Computed values

## Fe2MnAl (Immm)
r²SCAN results
hull distance: 75 meV/atom
energy of cohesion: 4.15 eV/atom
density of states at the Fermi level: 0.59 per eV per atom
Sommerfeld parameter γ from the bare DOS at EF: 5.60 mJ/(mol K²)
crystal density: 6.37 g/cm3

## Ge0.28As0.27Te0.26S0.19 glass
r²SCAN+rVV10 results
remark: a learned potential made the glass
vibrational entropy S_vib at 300 K: 4.69 k_B per atom
zero-point energy: 29.1 meV/atom

## GaY (Pm-3m)
r²SCAN results
hull distance: 118 meV/atom
energy of cohesion: 4.13 eV/atom
density of states at the Fermi level: 0.38 per eV per atom
Sommerfeld parameter γ from the bare DOS at EF: 1.80 mJ/(mol K²)
crystal density: 5.81 g/cm3

## CaMgAl4 (F-43m)
r²SCAN results
hull distance: 25 meV/atom
energy of cohesion: 3.19 eV/atom
density of states at the Fermi level: 0.41 per eV per atom
Sommerfeld parameter γ from the bare DOS at EF: 5.88 mJ/(mol K²)
crystal density: 2.39 g/cm3

## Y6PdSe5 (C2/m)
r²SCAN results
hull distance: 0.0 meV/atom
energy of cohesion: 5.31 eV/atom
density of states at the Fermi level: 0.30 per eV per atom
Sommerfeld parameter γ from the bare DOS at EF: 8.4 mJ/(mol K²)
crystal density: 5.92 g/cm3

## amorphous MoSiN (atomic ratio Mo:Si:N = 36:17:47)
r²SCAN results
remark: a learned potential made the glass
density of states at the Fermi level: 0.29 per eV per atom
unrenormalised electronic heat capacity coefficient: 0.83 ×10⁻⁴ k_B/K per atom

## Bi8Te9 (R-3m)
r²SCAN+rVV10 results
CV,m at 50 K: 274 J/(mol K)
CV,m at 100 K: 376 J/(mol K)
CV,m at 200 K: 411 J/(mol K)
CV,m at 298 K: 418 J/(mol K)
CV,m at 600 K: 423 J/(mol K)
CV,m at 1000 K: 423 J/(mol K)

## Pt3Ca2O8 (C2/m)
r²SCAN results
vibrational contribution to the entropy at 50 K: 17 J/(mol K)
vibrational contribution to the entropy at 100 K: 57 J/(mol K)
vibrational contribution to the entropy at 200 K: 152 J/(mol K)
vibrational contribution to the entropy at 298 K: 238 J/(mol K)
vibrational contribution to the entropy at 600 K: 430 J/(mol K)
vibrational contribution to the entropy at 1000 K: 588 J/(mol K)

## VW2Se4Te2 (P3m1)
PBEsol+DMFT results
Sommerfeld parameter γ: 25.515 mJ/(mol K²)

## Ga8Cu3Y3 (Immm)
r²SCAN results
hull distance: 35 meV/atom
energy of cohesion: 3.87 eV/atom
density of states at the Fermi level: 0.29 per eV per atom
Sommerfeld parameter γ from the bare DOS at EF: 9.5 mJ/(mol K²)
crystal density: 6.95 g/cm3

## Co2TaB2 (Cmc2_1)
r²SCAN results
hull distance: 44 meV/atom
energy of cohesion: 6.42 eV/atom
density of states at the Fermi level: 0.67 per eV per atom
Sommerfeld parameter γ from the bare DOS at EF: 7.90 mJ/(mol K²)
crystal density: 11.16 g/cm3
E_form (SOC): -0.460 eV/atom

## rhombohedral perovskite lanthanum aluminate (LaAlO3)
r²SCAN results
V(300 K): 11.04 A^3/atom
mass density at 300 K: 6.44 g/cm3
B_static: 200 GPa
bulk modulus B at 0 K: 195 GPa
bulk modulus B at 300 K: 192 GPa
constant-pressure heat capacity at 300 K: 95.5 J/(mol K)
lab value: volume = 10.85 Å³/atom (diffraction), density = 6.51 g/cm³ (rhombohedral perovskite), bulk modulus = 190 GPa, heat capacity = 185.29 J/(mol K) for La2Al2O6 (298 K)

## amorphous Sb36Ge22S42
r²SCAN+rVV10 results
remark: a learned potential made the glass
vibrational entropy S_vib at 300 K: 4.50 k_B per atom
zero-point energy: 31.4 meV/atom

## OsYbSi (P4/nmm)
r²SCAN results
hull distance: 4 meV/atom
energy of cohesion: 5.56 eV/atom
density of states at the Fermi level: 0.91 per eV per atom
Sommerfeld parameter γ from the bare DOS at EF: 6.45 mJ/(mol K²)
crystal density: 11.25 g/cm3
E_form (SOC): -0.623 eV/atom

## beta-diniobium carbide (Nb2C) (P-31m)
r²SCAN results
vibrational contribution to the entropy at 50 K: 2.7 J/(mol K)
vibrational contribution to the entropy at 100 K: 15.0 J/(mol K)
vibrational contribution to the entropy at 200 K: 41.7 J/(mol K)
vibrational contribution to the entropy at 298 K: 63.0 J/(mol K)
vibrational contribution to the entropy at 600 K: 108.9 J/(mol K)
vibrational contribution to the entropy at 1000 K: 145.2 J/(mol K)
lab value: Nb2C (phase not stated): standard entropy = 64.015 J/(mol K) (298 K)

## Co2AgNi5 (P2), +0.75% biaxial strain in the (001) plane
PBEsol+DMFT results
Sommerfeld parameter γ: 223.36 mJ/(mol K²)

## In2Au3Pd2 (C2/m)
r²SCAN results
hull distance: 38 meV/atom
energy of cohesion: 3.64 eV/atom
density of states at the Fermi level: 0.28 per eV per atom
Sommerfeld parameter γ from the bare DOS at EF: 4.69 mJ/(mol K²)
crystal density: 13.9 g/cm3
E_form (SOC): -0.318 eV/atom

## Ru2HfSi (P4/mmm)
PBEsol+DMFT results
Sommerfeld parameter γ: 0.808 mJ/(mol K²)

## In6IrGe2 (P-62m)
r²SCAN results
hull distance: 95 meV/atom
energy of cohesion: 3.29 eV/atom
density of states at the Fermi level: 0.29 per eV per atom
Sommerfeld parameter γ from the bare DOS at EF: 6.21 mJ/(mol K²)
crystal density: 8.57 g/cm3
E_form (SOC): -0.030 eV/atom

## NiMgAs (P4/nmm)
r²SCAN results
hull distance: 10 meV/atom
energy of cohesion: 3.59 eV/atom
density of states at the Fermi level: 0.51 per eV per atom
Sommerfeld parameter γ from the bare DOS at EF: 3.60 mJ/(mol K²)
crystal density: 5.68 g/cm3

## CoIrScGe (F-43m), in the unit cell of ScIrCoSn
PBEsol+DMFT results
Sommerfeld parameter γ: 55.12 mJ/(mol K²)

## WNb2Zr (P4/mmm)
r²SCAN results
hull distance: 118 meV/atom
energy of cohesion: 6.56 eV/atom
density of states at the Fermi level: 1.36 per eV per atom
Sommerfeld parameter γ from the bare DOS at EF: 12.80 mJ/(mol K²)
crystal density: 10.3 g/cm3
E_form (SOC): 0.075 eV/atom

## Al2ZnFe5 (I4/mmm)
r²SCAN results
hull distance: 125 meV/atom
energy of cohesion: 4.05 eV/atom
density of states at the Fermi level: 0.79 per eV per atom
Sommerfeld parameter γ from the bare DOS at EF: 14.96 mJ/(mol K²)
crystal density: 6.67 g/cm3

## Zn5Pd4Rh (P4/mmm), +2% [001] uniaxial strain
PBEsol+DMFT results
Sommerfeld parameter γ: 7.29 mJ/(mol K²)